Simulation summary

Q: What does r2SCAN+rVV10 give for trigonal NaTbMgHf₂B₅ (space group P3̄m1)?
A: The volume is 14.3 Å^3/atom.

Task: estimate the r²SCAN result for monoclinic Ta₂Zr₂S₆TeSe (space group Cm) (at the lattice parameters of Ta₂Pt₂S₆TeSe).
Answer: calculated energy gap 0.00 eV

Q: What does r²SCAN give for hexagonal VCoIr (space group P6₃/mmc)?
A: The Neel temperature is 384 K, the mean-field ordering temperature is 577 K, the θ_CW is -732 K, the magnon energy bandwidth is 372 meV and the highest magnon speed is 79 km s⁻¹.

Task: estimate the an optimally tuned hybrid with spin-orbit coupling result for orthorhombic zinc silicon nitride (space group Pna2₁).
Answer: calculated energy gap 5.50 eV

Q: What does r²SCAN give for hexagonal lithium niobite (LiNbO₂) (space group P6₃/mmc)?
A: The a-axis thermal pressure coefficient at room temperature is 5.2 MPa/K, the compressive thermal stress along b per unit temperature rise in a fixed cell at room temperature is 5.2 MPa/K and the temperature derivative of thermal pressure in the c direction at room temperature is 5.2 MPa/K.

Task: estimate the BEEF-vdW result for In4SnTe4 (space group Pa-3).
Answer: ΔE_f -0.28 eV per atom

Task: estimate the r2SCAN+rVV10 result for triclinic C₁₀H₁₀Cl₆N₂O₂U (space group P1̄).
Answer: NN N–H separation 1.02 Å, NN H–C separation 1.08 Å, C–C nearest-neighbor distance 1.38 Å, NN C–Cl separation 1.71 Å, NN U–O separation 1.78 Å and NN H–Cl separation 2.47 Å

Q: What does r2SCAN+rVV10 give for monoclinic Ta₄OTe₉I₄ (space group C2/c)?
A: The Ta 5d PDOS per atom integrated over occupied states is 3.7, the occupied Ta 5d band center relative to the valence band maximum is -2.89 eV, the O 2p PDOS per atom integrated over occupied states is 4.7, the occupied O 2p band center relative to the valence band maximum is -8.12 eV, the Te 5s PDOS per atom integrated over occupied states is 1.9 and the occupied Te 5s band center relative to the valence band maximum is -11.47 eV.

Task: estimate the HISS result for the tetragonal InGa₄As₂Sb₃ (100) surface (space group I4̄m2) (6.4 Å thick layer).
Answer: surface electron affinity 4.54 eV

Task: estimate the r2SCAN shifted to the HSE06 gap result for Ca3ZnO4 (space group P4/mmm).
Answer: direct absorption onset at α = 1 μm⁻¹ 4.30 eV, calculated excess of the optical onset over the energy gap 0.32 eV, direct absorption onset at α = 10 μm⁻¹ 4.87 eV, direct-transition absorption coefficient α(589 nm) 0.00 per μm and ideal solar cell efficiency η (thickness L = 0.5 μm, direct absorption) 0.0 %

Q: What does r²SCAN give for orthorhombic BaMg₄Al (space group Pmma)?
A: The volume is 28.0 Å^3/atom.

Measurements on CdGeP2 (I-42d) find a volume of 22.15 Å³/atom (diffraction).
Q: What does PBEsol give for cadmium germanium phosphide chalcopyrite?
A: The volume is 22.2 Å^3/atom.

Q: What does r²SCAN give for monoclinic Ag₂NiMn₂S₆ (space group C2/m)?
A: The B/G is 3.18, the v_l is 3.90 km s⁻¹, the shear sound velocity is 1.84 km s⁻¹, the mean sound velocity v_m is 2.07 km s⁻¹, the Debye temperature is 227 K and the minimum lattice thermal conductivity is 0.58 W/m-K.

Q: What does r2SCAN and r2SCAN+rVV10 give for rhombohedral BaSrTeSe (space group R3m) (remark: signs depend on the cell's orientation)?
A: The clamped-ion electro-optic coefficient r51 is 0.13 pm/V, the clamped-ion electro-optic coefficient r13 is 0.13 pm/V, the clamped-ion electro-optic coefficient r22 is -0.20 pm/V and the clamped-ion electro-optic coefficient r33 is -0.23 pm/V.

Task: estimate the r²SCAN result for orthorhombic BiFeO₄ (space group Cmmm).
Answer: Neel temperature 160 K and magnon energy bandwidth 41 meV

When GeO2 (P42/mnm) is measured, the bulk modulus is 258.85 GPa (rutile, 293 K, adiabatic, Hill average of single-crystal constants, ultrasonic pulse).
Q: What does vdW-DF-cx, Reuss's bound, as under hydrostatic pressure give for rutile germanium dioxide (space group P4₂/mnm)?
A: The K_0 is 222 GPa.